1. MgVN2 (P6_3/mmc, #194): PET-OMat-S (machine-learned potential) bulk modulus 217 GPa
2. SrN2 (C2/c): r2SCAN bulk modulus 67 GPa [lab value: SrN2 (I4/mmm): bulk modulus 78 GPa (298 K, synchrotron powder XRD in a diamond-anvil cell)]
3. YMg3N3 (P63/mmc): r2SCAN bulk modulus 130 GPa
4. TiSnF6 (Fm-3m, #225): r2SCAN bulk modulus 56 GPa
5. Hf4CuGe4 (C2/m, #12): r2SCAN bulk modulus 144 GPa
6. MgZn3Se4 (P-43m): r2SCAN bulk modulus 61 GPa
7. cubic SrCrO3: r2SCAN bulk modulus 194 GPa [lab value: bulk modulus 178 GPa (perovskite, 298 K, high-pressure x-ray diffraction)]
8. SrSn2P2 (P-3m1, #164): r2SCAN+rVV10 bulk modulus 35 GPa
9. Ag2CdSiSe4 (I-42m, #121): r2SCAN+rVV10 bulk modulus 58 GPa
10. Y2Ru3RhSi4 (P-4m2): r2SCAN bulk modulus 161 GPa
11. InGaAs2O8 (Immm, #71): LDA bulk modulus 210 GPa
12. BiAuF8 (P2_1/m, #11): r2SCAN+rVV10 bulk modulus 39 GPa